Calculated properties

Within rev-vdW-DF2, CaSbS₂Br in C2/m, #12 is found to have a density of 3.82 g/cm³ and an energy above the lowest-energy combination of other phases of 9 meV per atom.
Within r²SCAN+rVV10, Na₂Al₂O(BO₃)₂ in Cm, #8 is found to have a mean atomic volume of 12 Å^3/atom. When Na2Al2O(BO3)2 (P-31c) is measured, the volume is 11.78 Å³/atom (diffraction).
Within revPBE+D3, a 2D sheet of PbI₂ (bilayer, parallel stacking, I above subsurface I) is found to have a conduction band minimum below the vacuum level of 3.7 eV.
YCrOTe2 in C2/m was studied in r²SCAN, where its maximum on-site magnetic moment equals 3.19 Bohr magnetons, its magnetisation μ0M equals 0.34 T, its absolute DOS spin polarization at EF equals 68 % and its min(E_non-FM) − EFM equals 15 meV per magnetic atom.
Within r²SCAN, CaHgB₄O₈ in P-1, #2 is found to have a density of 4.20 g/cm³, an energy above the lowest-energy combination of other phases of 40 meV per atom and a cohesive energy per atom of 6.00 eV atom⁻¹.
Ba₂HfTiO₆ in Amm2, #38 was studied in r²SCAN, where its computed Eg equals 3.3 eV. In the lab, BaHf0.5Ti0.5O3 (alloy, amorphous) shows an optical gap of 4.6 eV (film, spectroscopic ellipsometry).
FeN in P6₃mc, #186 was studied in r²SCAN, where its computed Eg equals 0.8 eV.
Within TPSS, RbICl2 in R-3m (on the lattice of CsICl2) is found to have a computed Eg of 2.3 eV.
Cs2PtBrCl3 in Amm2 was studied in HSE, where its computed minimum vertical gap between the valence and conduction bands equals 3.42 eV.
Within HSE06+D3, AgPS₃ in C2/m, #12 is found to have a formation energy from the elements of -0.2 eV atom⁻¹.
Within GGA-PBEsol, LaNi₂Al₄Si in Immm, #71 is found to have a density of 4.99 g/cm³ and a DOS at EF of 0.33 per eV per atom.
Within r²SCAN+U, Na₂Mn(CO₃)₂ in R-3, #148 is found to have a density of 3.05 g/cm³ and an energy above the lowest-energy combination of other phases of -3 meV per atom.
Within r²SCAN+rVV10, LaBiTe₃ in R-3m, #166 is found to have a mean atomic volume of 37 Å^3/atom.
Within GGA-PBEsol, LiOH·H₂O in P2, #3 (compare: structure) is found to have a volume calculated with the PBEsol functional of 6.67 Å^3/atom and an E_f (PBEsol) of -1.268 eV atom⁻¹. Experiment gives LiH3O2 (C2/m) a volume of 7.59 Å³/atom (diffraction). Experiment gives LiOH(H2O) (C2/m) a formation enthalpy of -188.77 kcal/mol (single crystal, 298 K).
LiW₃O₉ in P4/mmm, #123 was studied in r²SCAN, where its density equals 6.93 g/cm³, its energy above the lowest-energy combination of other phases equals 67 meV per atom, its cohesive energy per atom equals 6.20 eV atom⁻¹ and its DOS at EF equals 0.13 per eV per atom.
Within r²SCAN+rVV10, Tl₂GeTe₃ in P2₁/c, #14 is found to have a density of 7.38 g/cm³, an energy above the lowest-energy combination of other phases of -11 meV per atom and a cohesive energy per atom of 2.96 eV atom⁻¹. As measured, Tl2GeTe3 (orthorhombic) has a density of 7.61 g/cm³ (single crystal, calculated from lattice parameters, X-ray).
Within r²SCAN, Y₂CuBr in R-3m, #166 is found to have a net magnetic moment μ of 0.0 μ_B/atom.
Within WC, AlB2-type TiB₂ in P6/mmm, #191 (under biaxial strain of -1.5% in the (0001) plane) is found to have a near-Fermi-level density of states (DOS, window half-width ≈ 0.2 eV) of 0.125 states/eV per atom, an E_strained − E_unstrained of 8.389 meV per atom and a mean in-plane stress σ∥ (positive = tensile) of -11.00 GPa.
Within r²SCAN, IrB in Cmcm, #63 (non-spin-polarized) is found to have a bulk modulus B of 215 GPa.
O3-NaCoO₂ in R-3m, #166 was studied in r²SCAN+U, where its density equals 5.09 g/cm³ and its energy above the lowest-energy combination of other phases equals -78 meV per atom.
Within r²SCAN+rVV10, CaIr2P2 in P3221 is found to have a mean atomic volume of 18 Å^3/atom. In experiments on CaIr2P2 (P3221), the volume is 17.74 Å³/atom (diffraction).
Within r²SCAN+rVV10, averaged at 300 K, Rb₂TiF₆ in P-3m1, #164 is found to have a mean hole effective mass mh* of 16.12 m₀.
LaF₃ in R-3c, #167 was studied in HSE, where its computed Eg equals 8.8 eV. In experiments on LaF3 (P-3c1), the band gap is 9.7 eV.
Fe₂ThPaN₄ in P4/mmm, #123 was studied in r²SCAN, where its density equals 10.64 g/cm³, its energy above the lowest-energy combination of other phases equals 74 meV per atom, its cohesive energy per atom equals 6.27 eV atom⁻¹ and its DOS at EF equals 0.41 per eV per atom.